At the r²SCAN level, CuPd₃F₉ (Cc) shows a hole mass (along b) of 17 m_e and a hole mass (at 8° from a) of 24 m_e.

According to r²SCAN, Ta2WOs (Fm-3m) has a density of 18.73 g/cm³, an energy above competing phases of -39 meV/atom, a cohesive energy of 8.35 eV/atom and a states at Fermi level of 0.23 per eV per atom.

At the r2SCAN with spin–orbit coupling level, holes in Sb₂OSe₂ (C2/m) (remark: The undoped crystal's own electrons and holes change the coefficient by 10 μV/K or more up to 10¹⁹ per cm³ at 900 K, and the second set's often at heavier doping and lower temperature too. Those values, of which some even have their sign reversed, hang on the gap, and on giving electrons and holes the same relaxation time. r2SCAN usually makes a gap too narrow. HSE06 gives these bands a gap of 1.35 eV) shows a Seebeck coefficient at 900 K (doping 1e+18 per cm³) of -125 μV/K, a Seebeck coefficient at 900 K (doping 1e+19 per cm³) of 560 μV/K, a Seebeck coefficient at 900 K (doping 1e+20 per cm³) of 397 μV/K and a Seebeck coefficient at 900 K (doping 1e+21 per cm³) of 200 μV/K.

According to r²SCAN, WPtRh (I4mm) (remark: doubtful) has a Drude plasma energy (along c) of 3.651 eV.

According to HSE06, La₄O₄Se₃ (Amm2) has a computed band gap of 2.2 eV. As measured, it has a band gap of 1.89 eV (diffuse reflectance).

At the r²SCAN level, RaCrN3 (P21/m) shows a states at Fermi level with spin-orbit coupling of 0.11 per eV per atom.

According to r²SCAN, Rb4SnO4 (I41/acd) has an energy of formation of -1.5 eV per atom.

At the r²SCAN level, SrCaIr₄Ge₄ (Cmmm) (+0.5% biaxial strain in the (001) plane) shows a volume of 19 Å³ per atom.

According to r2SCAN+rVV10, C₁₈H₁₃Cl₂NO₃ (P-1) has an electron density of states mass of 5.2 m_e, an effective density of conduction states at 300 K of 3e+20 per cm³, a distance to the next conduction band of 0.05 eV, a hole mass of 18 m_e, a hole density of states mass of 10 m_e and an effective density of valence states at 300 K of 8.4e+20 per cm³.

According to r2SCAN+rVV10, Sr₂InBiP (P2₁/m) has a reflectance (450 nm) of 37 %, a reflectance (550 nm) of 31 %, a reflectance (633 nm) of 35 % and a reflectance (650 nm) of 35 %.

According to r²SCAN, Cu₄ZnAl (C2/m) (remark: doubtful: it relaxed to a cell whose proportions differ from the given one's by over 8%) has a computed band gap of 0.0 eV.

At the r2SCAN+rVV10 level, β-NaFeO2-structured LiGaO₂(010) with a Ni(001) overlayer (remark: this method failed a lab check: a work of adhesion's change between two substrates) shows a work of separation of 1.83 J/m², a work of adhesion (at most twice the metal's surface energy) of 1.83 J/m² and a contact angle of 112 degrees.

At the r²SCAN level, La₆CoPt₂ (P2₁/c) shows a field gradient Vzz (Co) of 4.72 ×10²¹ V/m², a field gradient's asymmetry (Co) of 0.32, a quadrupole coupling size (Co) of 48.0 MHz and a highest NQR line (Co) of 10.2 MHz.

According to r²SCAN, Y2Pt4AgAl3 (P-4m2) has a wavelength (dip in reflectance) of 400 nm and a reflectance (dip in reflectance) of 36 %.

At the LDA level, ZrCu₂Sn (P6₃/mmc) (remark: doubtful: it includes the strain energy of another functional's geometry) shows an energy of formation of -0.3 eV per atom.

According to r²SCAN, TaCoAu (I4mm) has a shear modulus of 83.6 GPa, a Young's modulus of 222 GPa, a Poisson ratio of 0.33, a density of 15.9 g/cm³, a hydrostatic bulk modulus of 213 GPa and a universal anisotropy index of 1.4.

According to r2SCAN with spin–orbit coupling, CoPdAl2 (P4/mmm) has an orbital moments (spins along c, Pd) of 0.000 μB and an orbital moments (spins along a, Pd) of 0.003 μB.

According to r2SCAN, against HSE06's band edges, a Beᵢ center in orthorhombic Sc₂Mo₃O₁₂ has a defect's deepest level, from the nearer band edge of 1.22 eV.

According to r²SCAN, recoil-free γ-ray resonance absorption by tin-119 in Sc₃ZrSn₂ (P-4m2) has an isomer shift against CaSnO3 or SnO2 (Sn) of 1.71 mm/s.

At the r²SCAN level, Na₂CdBr₄ (Cmmm) (-2.25% uniaxial strain along [001], other dimensions held) shows a computed smallest direct gap of 3.760 eV.

According to r²SCAN, NiIr2 (Cmcm) has a states at the Fermi level per eV per atom of its element (Ni 3d) of 1.04 and a states at the Fermi level per eV per atom of its element (Ir 5d) of 1.10.

According to r²SCAN, V2S3 (P21/m) has an electron mass (along b) of 2.3 m_e, an electron mass (at 8° from c) of 6.0 m_e and an electron mass (at 8° from the normal to the bc plane) of 11 m_e.

According to r²SCAN, Hf₄Cu₂O (Fd-3m) has a magnetisation of 0.12 T and a spin polarisation at Fermi level of -6 %.

According to r²SCAN, CaCuAs (P6₃/mmc) has an electrons per atom (filled shells, Cu 3d) of 9.8, a band centre from the valence band top (filled shells, Cu 3d) of -3.72 eV, an electrons per atom (filled shells, As 4s) of 1.7, a band centre from the valence band top (filled shells, As 4s) of -11.87 eV, an electrons per atom (filled shells, As 4p) of 4.7 and a band centre from the valence band top (filled shells, As 4p) of -3.65 eV.